Computed values

Calculations on MoReS4 (P-6m2) with rev-vdW-DF2 yield an atomic volume of 18 Å³/atom. With r²SCAN, we obtain for PbTcO4Cl (Pmn2_1, orthorhombic) an atomic volume of 17 Å³/atom. With GGA-PBEsol, we obtain for the strontium rhodium nickel phosphide Sr2Rh4NiP3 (P-4m2, tetragonal) ((100) biaxial strain, ε = +2%) an atomic volume of 17 Å³/atom. Calculations on the copper tin phosphide Cu4SnP10 (R3m, rhombohedral) with r²SCAN yield an atomic volume of 18 Å³/atom. With PET-OMat-S (machine-learned potential), we obtain for the vanadium telluride V5Te4 (I4/m, tetragonal) an atomic volume of 21 Å³/atom. Calculations on GaAlGe (Pnma) with r²SCAN yield an atomic volume of 20 Å³/atom. With HSE, we obtain for Nb3ZrSi2Sn2 (P-6m2, hexagonal) an atomic volume of 20 Å³/atom. With PET-MAD-S 1.6+D3(BJ) (machine-learned potential), we obtain for C6H14N4O6 (P2_1/c, monoclinic) ((100) biaxial strain, ε = +1.5%) an atomic volume of 9 Å³/atom. Experimentally, unstrained C6H14N4O6 (P21/c) has a volume of 9.47 Å³/atom (300 K, diffraction). With r²SCAN, we obtain for the lanthanum vanadium arsenide LaVAs3 (Pbcm, orthorhombic) an atomic volume of 21 Å³/atom. Calculations on Hf3C2 (R3m) with GGA-PBEsol yield an atomic volume of 15 Å³/atom. Calculations on ScCoIrGa (F-43m) with r²SCAN yield an atomic volume of 14 Å³/atom. Calculations on the Hf-Mn-Ga-Sn compound HfMn6GaSn5 (P-6m2, hexagonal) with r²SCAN yield an atomic volume of 18 Å³/atom. Calculations on a chemically disordered alloy of Zr0.625Hf0.375O2 (Pbca, orthorhombic) with r²SCAN yield an atomic volume of 11 Å³/atom. With r²SCAN, we obtain for the Ca-Pt-Bi compound Ca3Pt8Bi (R3m, rhombohedral) an atomic volume of 19 Å³/atom. With r2SCAN+rVV10, we obtain for the thallium silver uranium telluride Tl2Ag2UTe4 (C2/m, monoclinic) an atomic volume of 31 Å³/atom. Calculations on kesterite-type CZTSe with SOGGA yield an atomic volume of 22 Å³/atom. Measurements on Cu2ZnSnSe4 (I-42m) find a volume of 22.93 Å³/atom (diffraction). With r2SCAN+rVV10, we obtain for AgBiPtTe3 (Pnma) an atomic volume of 27 Å³/atom. With r2SCAN+U, we obtain for WP3O9 (Cc) an atomic volume of 13 Å³/atom. Calculations on RbAuH2F8 (C2/m, monoclinic) with r2SCAN+rVV10 yield an atomic volume of 14 Å³/atom. Calculations on CuCN2 (Cmcm) with r²SCAN yield an atomic volume of 11 Å³/atom. Experimentally, it has a volume of 10.86 Å³/atom (diffraction). With r²SCAN, we obtain for Zr3CoAl3Sn2 (P-62m) an atomic volume of 19 Å³/atom. With SevenNet-l3i5 (machine-learned potential), we obtain for BaPbTi3O8 (Cm) an atomic volume of 15 Å³/atom. With HSE06+D3, we obtain for GaTeI (Pnnm, orthorhombic) an atomic volume of 33 Å³/atom. Calculations on Ga2AlN2P (Imm2, orthorhombic) with r2SCAN+D4 yield an atomic volume of 14 Å³/atom.